## CuTi2S4 [R-3m], (0001) surface, ending in Ti over Cu and 4 S and, on the other side, ending in Cu over 4 S
r2SCAN results
mean E_surf: 0.90 J/m²
mean surface stress (fxx + fyy)/2 (tension positive): -1.1 N/m

## monoclinic Cd₃Ga₃Sb₃SeS₂ [Cm]
r2SCAN+rVV10+SOC results
formation energy from the elements: -0.49 eV atom⁻¹

## cubic Hf₆Pt₇Al₁₆ [Fm3̄m]
r2SCAN results
average linear coefficient of thermal expansion (CTE) at 100 K: 5.3 ppm/°C
average linear coefficient of thermal expansion (CTE) at 200 K: 7.9 ppm/°C
average linear coefficient of thermal expansion (CTE) at 300 K: 8.9 ppm/°C
average linear coefficient of thermal expansion (CTE) at 400 K: 9.2 ppm/°C
average linear coefficient of thermal expansion (CTE) at 500 K: 9.4 ppm/°C
average linear coefficient of thermal expansion (CTE) at 700 K: 9.6 ppm/°C

## CuMn5Se8 [F-43m]
r2SCAN+SOC results
m_orb(Cu) for M ∥ a: 0.009 μB

## trigonal Ta₁₀Ga₆N [P3̄1m]
r2SCAN results
remark: without LO-TO splitting
top zone-centre optical mode: 484 cm-1

## orthorhombic NiSbSe [Pmn2₁]
PBEsol results
average volume per atom: 19.0 Å³/atom
experimental value: NiSbSe (P213): volume = 18.79 Å³/atom (diffraction)

## cubic Au₃TaTe₄ [P4̄3m], temperature: 900, carriers: electrons, doping: 19
strained cells' stresses (r2SCAN+rVV10) results
P-wave modulus (AMSET input): 56 GPa

## cubic C(111) with a TaN(112̄0) (P6̄m2) overlayer
r2SCAN+rVV10 with HSE06 band edges results
remark: this method failed a lab check: a barrier's change between two metals on one substrate
electron Schottky barrier: 3.83 eV
hole Schottky barrier: 1.47 eV

## Cs2SeI4 [I4/mmm]
r2SCAN+rVV10 shifted to the HSE06 gap results
calculated absorption onset energy minus bandgap: 0.54 eV
photon energy at which the direct absorption coefficient reaches 10 μm⁻¹: 2.99 eV
α_dir(589 nm): 0.00 per μm
ideal PCE at 0.5 μm absorber thickness (direct transitions only): 5.9 %

## tetragonal VGeSb [I4mm], constrained to the VGeAs lattice
PBEsol results
remark: without LO-TO splitting
top zone-centre optical mode: 301 cm-1

## cubic ScAgAuZn [F4̄3m]
r2SCAN results
ε′(633 nm): -7.2
ε2 at 633 nm: 6.8

## Fe2P-type Pt₂Ge
r2SCAN+SOC results
remark: The undoped crystal's own electrons and holes change the coefficient by 10 μV/K or more up to 10²¹ per cm³ at 300 K, up to 10²¹ at 600 K and up to 10²¹ at 900 K, and the second set's often at heavier doping and lower temperature too. Those values hang on the overlap, and on giving electrons and holes the same relaxation time. HSE06 gives these bands no gap
undoped electrical conductivity over relaxation time at 300 K: 320 ×10¹⁸ per Ω m s
undoped electrical conductivity over relaxation time at 600 K: 320 ×10¹⁸ per Ω m s
undoped electrical conductivity over relaxation time at 900 K: 320 ×10¹⁸ per Ω m s